* RuRh6Pd [P4/mmm]: r²SCAN C_abs/V of a small sphere in water (400–700 nm) 6.3 μm²/μm³, C_abs/V of a small sphere in water (700–1350 nm) 1.3 μm²/μm³
* NaLiH6PtO6 [P3]: r2SCAN+D3(BJ) volume per atom 8.0 Å3/atom
* CsPaSe3 [Pm-3m]: r2SCAN+rVV10 band gap pressure coefficient 34.7 meV/GPa, theoretical hydrostatic deformation potential of the gap (dE_g/dlnV) -2.06 eV, theoretical V(∂Eg^dir/∂V) -2.06 eV, incompressibility K 59.2 GPa
* MoNSeO7 [P-1]: r2SCAN+rVV10 crystallographic density Dx 3.54 g/cm^3, energy relative to competing phases 33 meV/atom, cohesion energy 4.44 eV per atom
* Ba6P3N [R-3]: r2SCAN+rVV10 Pugh ratio (K/G) 3.05, longitudinal wave velocity 3.06 km s⁻¹, transverse speed of sound 1.46 km s⁻¹, average elastic wave velocity vm 1.64 km s⁻¹, θD 148 K, minimum lattice thermal conductivity 0.30 W m-1 K-1
* Sr6N2Te3 [I4/mmm]: r2SCAN+rVV10 pressure coefficient of the highest-frequency mode 5.2 cm-1/GPa, Grüneisen parameter of the highest-frequency mode 0.45, lowest mode Grüneisen constant from 50 cm-1 upwards 0.44, modulus of volume elasticity 41 GPa
* Ba3In7Ga4 [C2/m]: r²SCAN theoretical energy gap 0.00 eV
* Ti4ZnInO2 [P-6m2], +2.4% biaxial strain in the (10-10) plane, other dimensions held: r²SCAN average nearest-neighbor distance 2.316 Å, minimum first-shell distance around Zn 2.832 Å, longest Zn bond length in the first coordination shell 3.089 Å
* MnScO3 [P2_1/c]: r2SCAN+U energy above the convex hull 51 meV/atom, crystallographic density Dx 4.66 g/cm^3 [experiment: MnScO3 (hexagonal, LuMnO3 type, P63cm): density 4.48 g/cm³ (X-ray)]
* ordered In0.75Al0.25P [P-43m], substitutional Mg on the In site, growth conditions most conducive to defect formation: r2SCAN with HSE06 band edges defect formation energy at the valence band maximum (q = +1) 2.07 eV, defect formation energy at the valence band maximum (q = 0) 1.32 eV, defect formation energy at the valence band maximum (q = -1) 1.40 eV
* Ba2In6Sn [P-3m1]: r²SCAN principal EFG component Vzz at the Ba site 0.48 ×10²¹ V/m², Ba-site field-gradient asymmetry parameter 0.00, absolute value of the nuclear quadrupole coupling constant of barium 2.74 MHz, max. NQR freq. (Ba) 1.37 MHz, principal EFG component Vzz at the In site 9.00 ×10²¹ V/m², In-site field-gradient asymmetry parameter 0.68
* MgTi4N5(010) surface [Immm], terminated by MgTi4N5 over MgTi4N5: r²SCAN surface energy σ 1.43 J m⁻²
* selenium monosulfide [C2]: r2SCAN+rVV10 single-crystal elastic constant C11 17.3 GPa, single-crystal elastic constant C12 1.7 GPa, single-crystal elastic constant C13 14.1 GPa, single-crystal elastic constant C22 32.2 GPa, single-crystal elastic constant C23 -1.9 GPa, single-crystal elastic constant C33 20.5 GPa
* Ti4NbCo3 [P4/mmm]: GGA-PBEsol electronic DOS in a window of about ±0.2 eV centered on the Fermi energy 1.049 states/eV per atom, spin polarisation of the electronic states near the Fermi level 4.07 %, Hill shear modulus 35.95 GPa, Young's modulus (Voigt–Reuss–Hill average) 99.82 GPa, C11 244.6 GPa, C12 142.8 GPa
* Ce2Zn6Ge3 [P-62m]: r²SCAN net magnetic moment μ 0.00 μB per atom [experiment: saturation moment per atom 0.1455 μB (2 K, magnetization at 6 T)]
* Hf6MnCo5 [Cmmm]: r2SCAN with spin–orbit coupling magnetocrystalline anisotropy constant 0.50 MJ/m³, magnetic anisotropy energy (MAE) 0.12 meV per magnetic atom, magnetic anisotropy field HK 4.8 T, κ (magnetic hardness) 3.03, theoretical (BH)_max 14 kJ/m³, spin-only magnetisation 0.26 T